Computed values

compound & space group & functional & result & experimental value \\
\hline
V3O4F2 & P21, monoclinic & HSE06 & size of the largest magnetic moment inside any vanadium atomic sphere 1.49 μB & - \\
lead cobalt tungstate (Pb2CoWO6) & C2/m, monoclinic & HSE06 & size of the largest magnetic moment inside any cobalt atomic sphere 2.65 μB & - \\
SrCr2(SeO3)4 & P2/m, monoclinic & HSE06 & size of the largest magnetic moment inside any chromium atomic sphere 2.46 μB & - \\
Rb3As2 & C2/c, monoclinic & HSE06 & size of the largest magnetic moment inside any arsenic atomic sphere 0.16 μB & - \\
iron(III) arsenate (FeAsO4) & Pmn21, orthorhombic & HSE06 & size of the largest magnetic moment inside any iron atomic sphere 4.04 μB & FeAsO4 (P21/c): ordered moment 4.01 μB (for Fe, 4.2 K, time-of-flight neutron powder diffraction) \\
Ca2PdInO6 & P21/c, monoclinic & HSE06 & size of the largest magnetic moment inside any palladium atomic sphere 0.32 μB; size of the largest magnetic moment inside any oxygen atomic sphere 0.17 μB & - \\
Tl3Cu2NiF9 & P-3m1 & HSE06 & size of the largest magnetic moment inside any nickel atomic sphere 1.76 μB; size of the largest magnetic moment inside any copper atomic sphere 0.85 μB & - \\
Bi11Co2O20 & P1, triclinic & HSE06 & size of the largest magnetic moment inside any cobalt atomic sphere 3.01 μB; size of the largest magnetic moment inside any oxygen atomic sphere 0.45 μB & - \\
Mg2ScUO6 & R3, rhombohedral & HSE06 & size of the largest magnetic moment inside any uranium atomic sphere 0.89 μB & - \\
FeAlIrO6 & P-31c, trigonal & HSE06 & size of the largest magnetic moment inside any iron atomic sphere 4.06 μB; size of the largest magnetic moment inside any iridium atomic sphere 1.13 μB; size of the largest magnetic moment inside any oxygen atomic sphere 0.11 μB & - \\
KAgFe2Cl8 & P-3m1, trigonal & HSE06 & size of the largest magnetic moment inside any iron atomic sphere 3.91 μB; size of the largest magnetic moment inside any chlorine atomic sphere 0.17 μB & - \\
CaCoCl4 & Cmcm, orthorhombic & HSE06 & size of the largest magnetic moment inside any cobalt atomic sphere 2.61 μB & - \\
Na2Ba3Cr4F20 & P21/c, monoclinic & HSE06 & size of the largest magnetic moment inside any chromium atomic sphere 2.41 μB & - \\